DFT results

r2SCAN+rVV10 predicts that Rb2CrSe2 [Immm, #71] has a holes' distance to the next band at their edge of 0.94 eV, an electrons' least distance to the next band, among the states near their edge of 0.62 eV and a holes' least distance to the next band, among the states near their edge of 0.39 eV.

r2SCAN+rVV10 gives LuInF6 [R-3] a volume of 14.9 Å³/atom.

r2SCAN meta-GGA gives Ti4CoC3 [P63/mmc] a density of 5.30 g/cm³, an energy above competing phases of 118 meV/atom, a cohesive energy of 6.52 eV/atom and a states at Fermi level of 0.30 per eV per atom.

r2SCAN meta-GGA predicts that LiLaSbAs [P4/nmm] has a calculated band gap of 0.00 eV.

r2SCAN meta-GGA predicts that hexagonal TaB2 (-3.6% [11-20] uniaxial strain) has a density of states within about 0.2 eV of the Fermi level of 0.321 states/eV per atom, a mean Fermi velocity of 8.973 10⁵ m/s, a Drude plasma energy (mean over directions) of 9.375 eV, a resistivity times mean free path, ρλ (mean over directions) of 5.682 10⁻¹⁶ Ω m², an energy relative to the unstrained cell of 20.91 meV/atom and a uniaxial stress, positive in tension of -21.14 GPa.

r2SCAN meta-GGA gives Li3Rh2H9 [P-3m1, #164] a density of 3.43 g/cm³, an energy above competing phases of 2 meV/atom and a cohesive energy of 2.98 eV/atom.

r2SCAN meta-GGA gives CdThF6 [Cmmm] a calculated least direct gap of 5.95 eV.

r2SCAN meta-GGA gives Cd2CrOsO6 [R3, #146] a net moment of 0.00 μB/atom.

DFT (PBEsol) gives BAl2PAs2 [P3m1, #156] an energy of formation of -0.17 eV/atom.

r2SCAN+rVV10 gives CaP [P-62m, #189] a density of 2.47 g/cm³, an energy above competing phases of -29 meV/atom and a cohesive energy of 4.17 eV/atom.

Experiment gives unstrained CdF2 (Fm-3m) a smallest direct gap of 8.7 eV. HSE06 hybrid DFT gives cubic CdF2 (ε_biax = +1.5% in the (001) plane) a calculated smallest direct gap of 5.702 eV.

PET-OMat-S (machine-learned potential) gives VTaC2 [P-6m2, #187] (remark: without LO-TO splitting) a top optical phonon of 723 cm-1.

r2SCAN meta-GGA predicts that Ba4PtGa2 [R-3m] has a volume of 42.3 Å³/atom.

HSE06 hybrid DFT gives CsScCl3 [P63/mmc, #194] a band gap by HSE06 of 1.30 eV.

rev-vdW-DF2 predicts that (HF)(NF3) [P21, #4] has an energy of formation of -0.88 eV/atom.

HSE06 with spin-orbit coupling predicts that Cs2Te2O5 [Imm2, #44] has a Rashba coefficient of the conduction edge in HSE06 of 0.49 eV Å, a share of the conduction edge's spins on one axis in HSE06 of 100 %, an overall share of the conduction edge's spins on one axis in HSE06 of 100 %, a valley splitting of the valence edge in HSE06 of 0.000 meV and an excess of the least direct gap over the band gap with spin-orbit coupling in HSE06 of 0.00 eV.